MgGeN2 (space group No. 122)
functional: SG4
static dielectric constant κ: 9.3

BiCdS2Cl (space group Pnma)
functional: r²SCAN
static dielectric constant κ: 27.2

Cs2HAsO4·2H2O (space group No. 14)
functional: r²SCAN
static dielectric constant κ: 7.1

LuSiO (space group No. 166)
functional: GGA-PBEsol
remark: doubtful
static dielectric constant κ: 19.2

SrAgO2 (space group No. 12)
functional: r²SCAN
remark: doubtful
static dielectric constant κ: 17.4

Ba5Ta4O15 (space group P-3m1)
functional: revPBE
static dielectric constant κ: 78.7
measured: static permittivity 30.2 (powder, microwave dielectric resonator)

Mg2CdZnO4 (space group No. 115), +0.5% uniaxial strain along [001]
functional: r²SCAN
static dielectric constant κ: 7.5

monoclinic AgO
functional: r²SCAN
static dielectric constant κ: 23.7

Ba2CaSnSe4 (space group P2/m)
functional: r²SCAN and r²SCAN+rVV10
static dielectric constant κ: 35.2

Ruddlesden-Popper Sr3Mn2O7
functional: r²SCAN+U and PBEsol+U
static dielectric constant κ: 31.8

Pd(BF4)F (space group No. 85)
functional: r²SCAN and HSE06
static dielectric constant κ: 4.5

Cs2KCoF6 (space group No. 71)
functional: r²SCAN+U and HSE06
static dielectric constant κ: 6.9